{"formula": "CuNi₄La₂As₃", "sg": "P-4m2", "xc": "r2SCAN", "La-site Vzz [×10²¹ V/m²]": -0.62, "quadrupole asymmetry parameter for lanthanum": 0.43, "magnitude of e²qQ/h at the La site [MHz]": 3.09, "highest La NQR frequency [MHz]": 0.650, "Cu-site Vzz [×10²¹ V/m²]": 3.00, "quadrupole asymmetry parameter for copper": 0.00}
{"formula": "Ba2RuNbO6", "sg": "Fm-3m", "xc": "r2SCAN", "small-sphere absorption in water over the 400–700 nm range [μm²/μm³]": 9.2, "small-sphere absorption in water over the 700–1350 nm range [μm²/μm³]": 0.67}
{"formula": "AlPt₉Mn₂", "sg": "P4/mmm", "xc": "r2SCAN", "Mn 3d PDOS at EF (states/eV/Mn atom)": 0.23, "Pt 5d PDOS at EF (states/eV/Pt atom)": 0.82, "Al 3p PDOS at EF (states/eV/Al atom)": 0.10}
{"formula": "MgTi2O5", "sg": "C2/c", "case": "at 300 K", "xc": "r2SCAN", "κL,a [W m⁻¹ K⁻¹]": 7.1, "b-axis lattice thermal conductivity [W m⁻¹ K⁻¹]": 6.7, "lattice thermal conductivity along the c axis [W m⁻¹ K⁻¹]": 8.3}
{"formula": "Pna21 ZnSiN2(010) on P3221 SiO2(10-10)", "xc": "r²SCAN+rVV10", "minimum atom–atom distance between film and substrate [Å]": 1.66}
{"formula": "Al₂Zr₂Y", "sg": "P4/mbm", "xc": "r2SCAN", "remark": "metallic, and in good metals electrons carry most of the heat", "Pugh's ductility index (B/G)": 1.45, "speed of longitudinal sound waves [km s⁻¹]": 5.95, "transverse wave speed cT [km s⁻¹]": 3.57, "average sound velocity [km s⁻¹]": 3.95, "θD [K]": 419, "κL,min [W m⁻¹ K⁻¹]": 0.93}
{"formula": "AlNbN₂", "sg": "P3m1", "xc": "HSE06", "calculated band-gap energy [eV]": 0.00}
{"formula": "C₆H₈FeN₈O₂S₂", "sg": "C2/c", "xc": "r²SCAN+rVV10", "hole effective density of states (Nv) at 300 K [per cm³]": 1.2e+21, "separation of the two highest valence bands in the VBM spin channel [eV]": 0.00, "energy distance to the opposite-spin VBM [eV]": 1.39}
{"formula": "TcCu₁₆B₁₅S₃₂", "sg": "P-4", "xc": "r²SCANh", "net spin moment [μB per atom]": 0.00}
{"formula": "MoCoKCl₆", "sg": "C2", "xc": "r²SCAN+U+rVV10", "volume [Å³ per atom]": 26.5}
{"formula": "CoNiO₂", "sg": "R-3m", "case": "on the lattice of PtCoO2", "xc": "r2SCAN", "frequency of the lowest Γ-point optical mode (negative values denote imaginary frequencies) [cm-1]": 163.0}
{"formula": "cesium metazirconate (Cs₂ZrO₃)", "sg": "Cmcm", "xc": "r2SCAN", "root-mean-square displacement of Cs along one axis at 0 K [Å]": 0.047, "root-mean-square displacement of Zr along one axis at 0 K [Å]": 0.037, "root-mean-square displacement of O along one axis at 0 K [Å]": 0.069}
{"formula": "Zr2CoRu", "sg": "Fm-3m", "xc": "r²SCAN+SOC", "spin magnetization μ₀M [T]": 0.19}
{"formula": "PuCs₄Cl₆", "sg": "Cmce", "xc": "r²SCAN+U", "absolute value of the spin moment μS at the Pu site (SOC included) [μ_B]": 5.33, "net spin moment with SOC [μB per formula unit]": 5.86}
{"formula": "PdAuSn2", "sg": "P-3m1", "xc": "PBEsol", "near-Fermi-level density of states (DOS, window half-width ≈ 0.2 eV) [states/eV per atom]": 0.354, "free-carrier plasma energy averaged over all directions [eV]": 6.895, "Drude plasma frequency for light polarized in the basal plane [eV]": 7.218, "intraband plasma energy for polarisation parallel to the c axis [eV]": 6.200, "directionally averaged resistivity–mean free path product [10⁻¹⁶ Ω m²]": 11.29, "(ρλ)_ab [10⁻¹⁶ Ω m²]": 10.69}
{"formula": "τ-Al₃Co₂₀B₆", "xc": "r2SCAN", "NN Co–B separation [Å]": 2.05, "NN Co–Al separation [Å]": 2.39}
{"formula": "NiCoRhO4", "sg": "P4122", "case": "at 600 K", "xc": "r²SCAN+U", "lattice thermal conductivity κL [W m⁻¹ K⁻¹]": 8.1, "lattice contribution to thermal conductivity in the isotopically pure limit [W m⁻¹ K⁻¹]": 8.1, "lattice thermal conductivity of a polycrystal with 100 nm grains [W m⁻¹ K⁻¹]": 5.3, "phononic thermal diffusivity [mm²/s]": 2.2, "CV per unit volume [MJ/(m³ K)]": 3.64, "Cv-weighted anharmonic phonon linewidth as % of frequency": 2.1}
{"formula": "Ba2LaGeSe5", "sg": "Cmc21", "xc": "r²SCAN+rVV10", "electronic density of states at the Fermi level N(EF) [per eV per atom]": 0.045}
{"formula": "CeNaSe₂", "sg": "R-3m", "xc": "r²SCAN+rVV10", "net spin moment [μB per atom]": 0.25}
{"formula": "RuRhPtAl3", "sg": "Amm2", "xc": "PBEsol", "frequency of the lowest Γ-point optical mode (negative values denote imaginary frequencies) [cm-1]": 110.9}
{"formula": "Zn₃CdSe₄", "sg": "P-43m", "case": "Zn interstitial", "xc": "r²SCAN with HSE06 band edges", "remark": "further charges may be stable", "(1+/2+) CTL above the VBM [eV]": 2.02, "(1+/2+) CTL below the CBM [eV]": 0.08, "(0/1+) CTL above the VBM [eV]": 2.08, "donor ionization energy (0/1+) [eV]": 0.02}
{"formula": "carbon (C)", "sg": "Fd-3m", "case": "substitutional S", "xc": "r2SCAN", "(1+/2+) CTL above the VBM [eV]": 1.88, "(0/1+) CTL above the VBM [eV]": 3.28, "acceptor ionization energy (1-/0) [eV]": 4.43}
{"formula": "ZnMgS₂", "sg": "Cm", "xc": "r2SCAN", "remark": "signs depend on the cell's orientation", "frequency-doubling coefficient d11 [pm/V]": 4.89, "frequency-doubling coefficient d32 [pm/V]": -4.04, "frequency-doubling coefficient d13 [pm/V]": -2.69, "frequency-doubling coefficient d12 [pm/V]": -2.26, "frequency-doubling coefficient d31 [pm/V]": 1.86, "frequency-doubling coefficient d33 [pm/V]": 1.43}
{"formula": "aluminum fluoride oxide (AlOF)", "sg": "Pnma", "case": "at 300 K", "xc": "r2SCAN", "phonon frequency at which cumulative κ_lat reaches 50% of the total [cm-1]": 93, "phonon frequency at which cumulative κ_lat reaches 90% of the total [cm-1]": 405}
{"formula": "ZrScYO₅", "sg": "P2₁/c", "xc": "r2SCAN", "volume [Å³ per atom]": 12.6}
{"formula": "fluorite-type CoSi2", "sg": "Fm-3m", "case": "Si 2p core level, reference: silicon, in space group 227", "xc": "r2SCAN", "binding energy with respect to EF [eV]": 99.16, "XPS binding energy shift [eV]": 0.37, "core-level shift excluding final-state screening [eV]": 0.60, "final-state contribution to the core-level shift [eV]": -0.24}
{"formula": "GaBi₂₅O₃₉", "sg": "P1", "case": "antisite Bi on the Ga sublattice, in the growth that favours it most", "xc": "r²SCAN with HSE06 band edges", "remark": "further charges may be stable", "E_f(q = +2, EF = E_VBM) [eV]": -1.60}
{"formula": "HfK₂F₄BrCl", "sg": "Cm", "case": "at 3 GPa", "xc": "EV93", "calculated band-gap energy [eV]": 5.54}
{"formula": "gadolinium sulfofluoride (GdSF)", "sg": "P4/nmm", "xc": "r2SCAN", "volume [Å³ per atom]": 16.8, "expt.": "volume = 16.75 Å³/atom (diffraction)"}
{"formula": "YFe2B6", "sg": "Immm", "xc": "r2SCAN", "ρ × λ (worst axis) [×10⁻¹⁶ Ω m²]": 42.0}
{"formula": "Sn₃AuSe₂", "sg": "I4/mmm", "xc": "r2SCAN", "shear modulus μ [GPa]": 26, "Young's modulus E [GPa]": 67}
{"formula": "CeAs₂O₆F₂", "sg": "P-3m1", "xc": "HSE06", "calculated band-gap energy [eV]": 3.56}